Computed values

Zn$_{3}$Se$_{2}$Cl$_{2}$ [P$\bar{4}$m2]
functional: G0W0@r2SCAN (with r2SCAN's spin-orbit coupling added)
calculated least direct gap by G0W0 with spin-orbit coupling: 3.75 eV
calculated excess of the least direct gap over the band gap by G0W0 with spin-orbit coupling: 0.00 eV

Nb3VWReB4 [Pm], (210) surface
functional: DFT-r2SCAN
surface energy: 3.17 J/m²

tetragonal CeFe2Si2 [I4/mmm]
functional: DFT-r2SCAN
rms displacement along one axis at 298 K (Ce): 0.067 Å
rms displacement along one axis at 298 K (Fe): 0.077 Å
rms displacement along one axis at 298 K (Si): 0.074 Å

AgCuInGaTe$_{4}$ [I$\bar{4}$], conduction electrons
functional: r2SCAN + SOC
remark: The undoped crystal's own electrons and holes change the coefficient by 10 μV/K or more up to 10¹⁸ per cm³ at 900 K, and the second set's often at heavier doping and lower temperature too. Those values hang on the gap, and on giving electrons and holes the same relaxation time. r2SCAN usually makes a gap too narrow. HSE06 gives these bands a gap of 0.90 eV
Seebeck coefficient at 300 K (doping 1e+18 per cm³): -156 μV/K
Seebeck coefficient at 300 K (doping 1e+19 per cm³): -53 μV/K
Seebeck coefficient at 300 K (doping 1e+20 per cm³): -52 μV/K

Zr$_{3}$TiO$_{8}$ (zirconium titanium oxide) [I$\bar{4}$2m], Zr self-interstitial
functional: r2SCAN with HSE06 band edges
remark: further charges may be stable
unpaired electrons (charge +4): 0.00
unpaired electrons (charge +3): 1
unpaired electrons (charge +2): 0.00

L12 PdCu$_{3}$ [Pm$\bar{3}$m], +1% uniaxial strain along [001]
functional: DFT-PBEsol
volume: 12.2 Å³ per atom
experiment: unstrained PdCu3 (Pm-3m): volume 12.56 Å³/atom (diffraction)

CsAcO$_{2}$ (cesium actinium oxide) [P6$_{3}$/mmc]
functional: r2SCAN shifted to the HSE06 gap
refractive index at long wavelengths: 1.90
electronic permittivity: 3.60
refractive index at 589 nm: 1.93
birefringence at long wavelengths: 0.040
birefringence at 589 nm: 0.043
Abbe number: 34

intermetallic Sr$_{2}$Au$_{2}$Zn [Immm]
functional: DFT-r2SCAN
field gradient Vzz (Sr): -2.28 ×10²¹ V/m²
field gradient's asymmetry (Sr): 0.37
quadrupole coupling size (Sr): 16.8 MHz
highest NQR line (Sr): 2.77 MHz
field gradient Vzz (Zn): 5.71 ×10²¹ V/m²
field gradient's asymmetry (Zn): 0.10

CaZrGe2O7 [C2]
functional: DFT-r2SCAN
largest Pockels coefficient: 6.02 pm/V
largest n3r: 37.8 pm/V
largest n3r over the permittivity along the field: 2.03 pm/V

intermetallic Ba$_{2}$Ag$_{4}$SnBi$_{3}$ [P$\bar{4}$m2], 119Sn Mössbauer effect
functional: r2SCAN+rVV10
isomer shift against CaSnO3 or SnO2 (Sn): 2.41 mm/s
quadrupole splitting (Sn): 1.67 mm/s
field gradient Vzz (Sn): -20.2 ×10²¹ V/m²
field gradient's asymmetry (Sn): 0.00

VWCN [Amm2]
functional: DFT-PBEsol
volume: 9.4 Å³ per atom

(110)-oriented intermetallic TiVCrMn surface [F$\bar{4}$3m], 6.2 Å film
functional: DFT (LDA)
remark: doubtful: it includes the strain energy of another functional's geometry
surface energy: 3.54 J/m²